Calculated properties

Formula; Space group; System; Method; Remark; Result; lab value
LiMg4Cd2AlTe8; I-4m2; -; r²SCAN+rVV10; -; "shear modulus 13 GPa; Young's modulus 35 GPa"; -
YScPdZn; P4mm; -; r2SCAN meta-GGA; -; volume 20.0 Å³ per atom; -
Y2PSe; Pmmn; -; r2SCAN meta-GGA; -; "interband ε2 (3 eV) 4.2; interband ε2 (5 eV) 8.1"; -
NiIr2Zn5; I4/mmm; -; r2SCAN meta-GGA; -; states at the Fermi level 0.29 per eV per atom; -
Rb3Ca2CuCl9; C2/m; -; r²SCAN+rVV10; -; "effective density of valence states at 300 K 2.8e+20 per cm³; distance to the next valence band of its spin 0.70 eV; distance to the valence top of the other spin 0.39 eV"; -
HfVCAs; P63mc; -; r2SCAN meta-GGA; -; volume 13.7 Å³ per atom; -
Rb2CaZnF6; Fm-3m; -; PET-MAD-S 1.6 (machine-learned potential); -; volume 15.6 Å³ per atom; -
InNbO4; Pnc2; -; r2SCAN meta-GGA; -; "elastic constant (C44) 60.4 GPa; elastic constant (C55) 56.6 GPa; elastic constant (C66) 92.0 GPa"; -
La2IrCu; Amm2; -; r2SCAN meta-GGA; -; "interband ε2 (3 eV) 15; interband ε2 (5 eV) 8.3"; -
Cs6Mn3Cl14; P3; -; r²SCAN+U+rVV10; -; "other spins edge below the valence band top 0.86 eV; other spins edge above the conduction band bottom 1.76 eV"; -
La5O2NS4; C2/m; electrons; HSE06 + spin-orbit coupling; -; "Seebeck coefficient at 900 K (doping 1e+18 per cm³) -679 μV/K; Seebeck coefficient at 900 K (doping 1e+19 per cm³) -481 μV/K; Seebeck coefficient at 900 K (doping 1e+20 per cm³) -286 μV/K; Seebeck coefficient at 900 K (doping 1e+21 per cm³) -102 μV/K"; -
ZrAsSe; Immm; -; r²SCANh; -; calculated band gap 0.00 eV; -
CuGaF6; R-3; -; r2SCAN meta-GGA; -; mean electron mass 21.00 electron masses; -
SrCaCuO2Cl2; I4mm; -; r²SCAN+U; -; "mean Bader basin volume (Sr) 16.4 Å³; mean Bader basin volume (Ca) 12.6 Å³; mean Bader basin volume (Cu) 9.4 Å³; mean Bader basin volume (O) 12.4 Å³; mean Bader basin volume (Cl) 27.7 Å³"; -
Ba2In2O5; Ima2; O vacancy, site 8c at 0.01 0.75 0.25; HSE06 hybrid DFT; further charges may be stable; "transition level above valence band (+2/+1) 1.84 eV; transition level below conduction band (+2/+1) 0.35 eV"; -
HgMnS2; R3m; -; r2SCAN meta-GGA; -; net moment 0.00 μB per atom; -
NbMn2 Laves phase; -; dilute Si dopant; r2SCAN meta-GGA; it replaces Mn; "heat of solution at saturation -0.02 eV; change of volume -2.8 Å³ per solute atom"; -
Ti2ZrS4Se2; P3m1; +0.5% (0001) biaxial strain; DFT-LDA; -; "density of states within about 0.2 eV of the Fermi level 0.256 states/eV per atom; energy relative to the unstrained cell 0.369 meV/atom; mean in-plane stress, positive in tension 0.772 GPa"; -
IrSi64; R-3m; -; r2SCAN meta-GGA; -; volume 20.0 Å³ per atom; -
RhSbF6; Fm-3m; -; r2SCAN meta-GGA; -; hydrostatic bulk modulus 93.5 GPa; -
amorphous Hf50La39Si11 oxynitride with 13% N; -; -; r²SCAN+rVV10; a learned potential made the glass; density 7.47 g/cm³; -
CsMgInAs2; C2/m; -; r²SCAN+rVV10; elastically unstable; "elastic constant (C11) 61.8 GPa; elastic constant (C12) 13.3 GPa; elastic constant (C13) 13.4 GPa; elastic constant (C22) 67.2 GPa; elastic constant (C23) 13.9 GPa; elastic constant (C33) 48.5 GPa"; -
Mg3Zn4S5Se2; R3m; +3.6% shear strain between [0001] and [11-20]; DFT (PBEsol); -; lowest optical phonon at the zone centre (negative if imaginary) 26.09 cm⁻¹; -
MnRu2Sb; Fm-3m; -; r²SCAN+SOC; -; "density of states within about 0.2 eV of the Fermi level 0.593 states/eV per atom; largest spin moment on one atom 3.741 μB; largest orbital moment on one atom, in size 0.023 μB"; ordered moment = 4.4 μB (for Mn, neutron diffraction)
Ca3SiSe5; P-1; -; r2SCAN meta-GGA; -; net moment 0.00 μB per atom; -
TiZnGa; P-6m2; -; optPBE-vdW; without LO-TO splitting; top optical phonon 250 cm⁻¹; -
LaMg4Zn2; P4_2/mnm; -; r2SCAN meta-GGA; -; "states at the Fermi level per eV per atom of its element (La 5d) 1.43; states at the Fermi level per eV per atom of its element (La 4f) 0.077; states at the Fermi level per eV per atom of its element (Zn 3d) 0.005"; -
RuBi4I2; I4/m; -; r²SCAN + spin-orbit coupling; The undoped crystal's own electrons and holes change the coefficient by 10 μV/K or more up to 10¹⁹ per cm³ at 600 K and up to 10²⁰ at 900 K, and the second set's often at heavier doping and lower temperature too. Those values, of which some even have their sign reversed, hang on the gap, and on giving electrons and holes the same relaxation time. r2SCAN usually makes a gap too narrow. HSE06 gives these bands a gap of 0.83 eV; "undoped Seebeck coefficient (a, 600 K) -437 μV/K; undoped Seebeck coefficient (a, 900 K) -337 μV/K; undoped Seebeck coefficient (c, 600 K) -327 μV/K; undoped Seebeck coefficient (c, 900 K) -247 μV/K"; -
Li4AlRhO6; C2; -; r2SCAN meta-GGA; -; "resistivity times mean free path along worst axis 209 ×10⁻¹⁶ Ω m²; spin polarisation of current -100 %"; -
strontium oxide (100)/MgTe2O5(001) interface; -; -; r²SCAN+rVV10; -; "work of separation 0.509 J/m²; shortest distance across 2.11 Å; interface dipole -1.40 eV"; -
Fm-3m SrS(100) on F-43m InP(110), fit 2; -; -; r²SCAN+rVV10 with HSE06 band edges; -; "valence offset (film less substrate) -0.472 eV; conduction offset (film less substrate) 1.56 eV"; -
Zr4Co4Si7; I4/mmm; -; r2SCAN meta-GGA; -; "plasma frequency 2.09 eV; rms Fermi velocity 2.44 ×10⁵ m/s; resistivity times mean free path 31.0 ×10⁻¹⁶ Ω m²; lowest plasma frequency 1.67 eV; highest plasma frequency 2.74 eV; resistivity times mean free path along best axis 19.4 ×10⁻¹⁶ Ω m²"; -